Task: estimate the r2SCAN+rVV10 result for Tl3AsS4 fangite.
Answer: nearest neighbours (As–S) 2.17 Å and nearest neighbours (Tl–S) 3.05 Å

Task: estimate the GW (G0W0@PBEsol) result for dehydroxylated pyrophyllite (Al2Si4O11) in P-1 ((001)-plane biaxial strain: +2.25%).
Answer: calculated band gap 7.07 eV

Task: estimate the r2SCAN meta-GGA result for BaMnCuAs2 in I-4m2.
Answer: log moment slope with log volume 0.29 and hydrostatic bulk modulus 57.2 GPa

Task: estimate the SCAN0 result for Ca2SnSiP4 in I-4.
Answer: calculated band gap 2.98 eV

Q: What does r2SCAN+rVV10 give for Na3CuCl6 in R-3m?
A: The volume is 24.7 Å³ per atom.

Q: What does r2SCAN+rVV10 shifted to the HSE06 gap give for TlPuSe2 in P63/mmc?
A: The calculated onset above band gap is 0.84 eV, the onset of direct absorption at 10 per μm is 2.79 eV, the direct absorption at 589 nm is 0.00 per μm and the efficiency of an ideal solar cell 0.5 μm thick by direct absorption is 7.0 %.

Q: What does r2SCAN meta-GGA give for BaNb7O9 in P4/mmm?
A: The thermal pressure at 300 K (a) is 4.0 MPa/K, the thermal pressure at 300 K (b) is 4.0 MPa/K and the thermal pressure at 300 K (c) is 3.8 MPa/K.

Q: What does r2SCAN+SOC give for free carriers (electrons) in Cu2HgSiSe3S in Cm (remark: The undoped crystal's own electrons and holes change the coefficient by 10 μV/K or more up to 10¹⁸ per cm³ at 600 K and up to 10¹⁹ at 900 K, and the second set's often at heavier doping and lower temperature too. Those values hang on the gap, and on giving electrons and holes the same relaxation time. r2SCAN usually makes a gap too narrow. HSE06 gives these bands a gap of 1.05 eV)?
A: The highest power factor over relaxation time (with a coefficient of at least 100 microvolt per K, 300 K) is 1.2 ×10¹⁰ W/(m K² s) and the highest power factor over relaxation time (with a coefficient of at least 100 microvolt per K, 600 K) is 9.9 ×10¹⁰ W/(m K² s).

Q: What does an estimate of Ce³⁺'s light (PBEsol ΔSCF and a learned potential's force constants) give for ordered Li4Ba1.5Ca1.5Si2N6 in C2?
A: The estimated Stokes shift of Ce³⁺ is 0.32 eV and the estimated width of each of Ce³⁺'s two emission bands at 300 K is 235 meV.

Q: What does r2SCAN meta-GGA give for Sc3PtAu2 in P4/mmm?
A: The mean Bader basin volume (Sc) is 10.7 Å³, the mean Bader basin volume (Pt) is 26.5 Å³ and the mean Bader basin volume (Au) is 27.2 Å³.

Task: estimate the r2SCAN meta-GGA result for SrCa2Zn in P4mm.
Answer: states at the Fermi level per eV per atom of its element (Sr 4d) 0.99, states at the Fermi level per eV per atom of its element (Ca 3d) 0.76 and states at the Fermi level per eV per atom of its element (Zn 3d) 0.006

Q: What does r2SCAN+rVV10 give for C7H11NO7 in P21?
A: The gap slope with pressure is -85.1 meV/GPa, the calculated gap slope with log volume is 1.52 eV, the calculated least direct gap slope with log volume is 1.62 eV and the hydrostatic bulk modulus is 17.9 GPa.